L21 Co$_2$VAl by PBEsol => minority-spin electron-phonon coupling constant λ 0.003, electron–phonon transport coupling constant λ$_{tr}$ for minority-spin carriers 0.004
YAlC in Cmcm by r²SCAN => λ$_e$-ph 0.18, relative contribution of the three lowest phonon branches to λ 24 %, T$_c$ 0.00 K, T$_c$ (anisotropic) 0.00 K, electronic specific heat coefficient γ including electron-phonon enhancement 1.0 mJ/(K² mol of formula units), DOS at E$_F$ summed over both spin channels 0.12 per eV per atom
SrAuAl6 in P4/mmm by r²SCAN => λ$_e$-ph 0.29, relative contribution of the three lowest phonon branches to λ 21 %, T$_c$ 0.00 K, T$_c$ (anisotropic) 0.00 K, electronic specific heat coefficient γ including electron-phonon enhancement 5.7 mJ/(K² mol of formula units), DOS at E$_F$ summed over both spin channels 0.23 per eV per atom
Sc3NiPd2 in P4/mmm by r²SCAN => λ$_e$-ph 0.35, relative contribution of the three lowest phonon branches to λ 38 %, T$_c$ 0.00 K, T$_c$ (anisotropic) 0.21 K, electronic specific heat coefficient γ including electron-phonon enhancement 12 mJ/(K² mol of formula units), DOS at E$_F$ summed over both spin channels 0.61 per eV per atom
Y3IrPt2Sn3 in P-62m by r²SCAN => λ$_e$-ph 0.22, relative contribution of the three lowest phonon branches to λ 20 %, T$_c$ 0.00 K, T$_c$ (anisotropic) 0.00 K, electronic specific heat coefficient γ including electron-phonon enhancement 9.7 mJ/(K² mol of formula units), DOS at E$_F$ summed over both spin channels 0.38 per eV per atom
antiperovskite Fe$_3$PtN by PBEsol => minority-spin electron-phonon coupling constant λ 0.70, electron–phonon transport coupling constant λ$_{tr}$ for minority-spin carriers 0.69
SrPtGe in P2$_1$3 by PBEsol + spin-orbit coupling => λ$_e$-ph 0.20, relative contribution of the three lowest phonon branches to λ 19 %, T$_c$ 0.00 K, T$_c$ (anisotropic) 0.00 K, electronic specific heat coefficient γ including electron-phonon enhancement 1.6 mJ/(K² mol of formula units), DOS at E$_F$ summed over both spin channels 0.19 per eV per atom
dysprosium nickel borocarbide in I4/mmm by r²SCAN => λ$_e$-ph 0.71, relative contribution of the three lowest phonon branches to λ 35 %, superconducting T$_c$ without 4f moments 6.8 K, superconducting critical temperature T$_c$ in anisotropic theory with 4f magnetism ignored 12 K, critical temperature T$_c$ from McMillan's formula with 4f magnetism ignored 7.8 K, Allen-Dynes superconducting critical temperature in the absence of 4f moments 8.1 K [observed: superconducting temperature 6 K (roughly)]